r2SCANh predicts that Sn2Ge3SiN8 (R3m) (+0.75% uniaxial strain along [0001]) has a calculated energy gap of 2.63 eV.

r²SCAN predicts that SrRhZnGe2 (I-4m2) has a real part of the relative permittivity at 633 nm of 4.5 and an imaginary relative permittivity (2nk) at 633 nm of 8.2.

r²SCAN predicts that huntite-type GdCr3(BO3)4 has a shear modulus G of 74 GPa and a Young modulus of 197 GPa.

HSE06 predicts that CeRu4As12 (Im-3) has a maximum absolute local magnetic moment on Ce (atomic-sphere integration) of 1.01 Bohr magnetons.

r²SCAN predicts that Dy5Ge3B (P63/mcm) has a volume-normalised absorption cross-section of a small spherical particle in water over 400–700 nm of 17 μm²/μm³ and a volume-normalised absorption cross-section of a small spherical particle in water over 700–1350 nm of 6.8 μm²/μm³.

r²SCAN gives WMo2Cr3 (Cmmm) a number of 5d electrons per tungsten atom in filled states of 4.9, an occupied W 5d band center relative to the Fermi level of -3.10 eV, a number of 4d electrons per molybdenum atom in filled states of 5.2, an occupied Mo 4d band center relative to the Fermi level of -3.01 eV, a number of 3d electrons per chromium atom in filled states of 5.1 and an occupied Cr 3d band center relative to the Fermi level of -2.33 eV.

In the lab, KN3 (I4/mcm) shows a volume of 16.62 Å³/atom (diffraction). r²SCAN gives KN3 (P4/mmm) a mean atomic volume of 17.1 Å³ per atom.

r²SCAN predicts that Sr2MgAl (Fm-3m) has a R(450 nm) of 64 %, a R(550 nm) of 67 %, a R(633 nm) of 59 % and a R(650 nm) of 58 %.

r²SCAN gives NiAgIn4 (P4/mmm) an electric field gradient (EFG) Vzz at nickel nuclei of 0.65 ×10²¹ V/m², an electric field gradient asymmetry η at the nickel nucleus of 0.00, a Ni quadrupolar coupling magnitude of 2.54 MHz, a highest-frequency Ni NQR line of 1.27 MHz, an electric field gradient (EFG) Vzz at silver nuclei of -1.66 ×10²¹ V/m² and an electric field gradient asymmetry η at the silver nucleus of 0.00.

r2SCAN+rVV10 predicts that Fr2CuCrSe4 (Fddd) has an average QTAIM atomic volume of Fr of 42.4 Å3, an average QTAIM atomic volume of Cu of 14.4 Å3, an average QTAIM atomic volume of Cr of 11.3 Å3 and an average QTAIM atomic volume of Se of 36.8 Å3.

r2SCAN+U gives Ba3NiSn2O9 (P-3m1) (at 300 K) a median mean free path Λ of thermal energy carriers of 26 nm, a median phonon group velocity (heat-carrying modes) of 3.0 km s⁻¹ and a median phonon lifetime (heat-carrying modes) of 7.5 ps.

r2SCAN+SOC predicts that mobile electrons in ScInF6 (R-3) has a (S²σ/τ)_max at T = 300 K of 8.3 ×10¹⁰ W/(m K² s), a (S²σ/τ)_max at T = 600 K of 23 ×10¹⁰ W/(m K² s) and a (S²σ/τ)_max at T = 900 K of 36 ×10¹⁰ W/(m K² s).